rock-salt NaF (Fm-3m): theory against experiment

Volume
- calculated, PBE0: 12.45 Å³/atom
- calculated, DFT-LDA: 11.49 Å³/atom
- calculated, HSE06 hybrid DFT: 12.46 Å³/atom
- calculated, revTPSS: 12.7 Å³/atom
- calculated, MACE-MPA-0 (machine-learned potential): 13.32 Å³/atom
- calculated, r2SCAN0: 11.88 Å³/atom
- calculated, rev-vdW-DF2: 12.57 Å³/atom
- calculated, CHGNet 0.3.0 (machine-learned potential): 13 Å³/atom
- calculated, LAK: 11.68 Å³/atom
- calculated, vdW-DF3-opt2: 12.39 Å³/atom
- calculated, DFT (PBE): 12.95 Å³/atom
- calculated, r2SCAN, at 300 K with vibrations: 12.54 Å³/atom
- calculated, r2SCAN meta-GGA: 12.12 Å³/atom
- calculated, DFT (PBEsol): 12.4 Å³/atom
- expt.: 12.44 Å³/atom (303 K, diffraction)
- expt.: 12.49 Å³/atom (341 K, diffraction)

Entropy at 300 K
- calculated, DFT (PBEsol): 51.32 J/(K mol NaF)
- calculated, DFT-LDA: 47.54 J/(K mol NaF)
- calculated, PET-OMAD-S (machine-learned potential): 52.32 J/(K mol NaF)
- calculated, DFT (PBE): 53.38 J/(K mol NaF)
- expt.: 51.21 J/(mol K) (standard entropy, 298 K)
- expt.: 51.5 J/(mol K) (standard entropy, 298.15 K)
- expt.: 51 J/(mol K) (standard entropy, cubic, 298 K)
- expt.: 51.3 J/(mol K) (standard entropy, villiaumite)

Debye temperature
- calculated, MS2: 489 K
- calculated, PBE0: 485 K
- calculated, r2SCAN+D3: 511 K
- calculated, DFT (PBEsol): 480.8 K
- calculated, r2SCAN+rVV10: 508 K
- calculated, DFT (PBE): 465 K
- calculated, PET-MAD-S 1.6 (machine-learned potential): 495.1 K
- calculated, vdW-DF3-opt2: 491 K
- calculated, r2SCAN meta-GGA: 504 K
- calculated, PW91: 475.5 K
- calculated, revTPSS: 475 K
- calculated, vdW-DF2: 488 K
- calculated, HSE06 hybrid DFT: 485 K
- calculated, DFT-LDA: 512.6 K
- expt.: 492 K (NaCl structure, from elastic constants, near 0 K)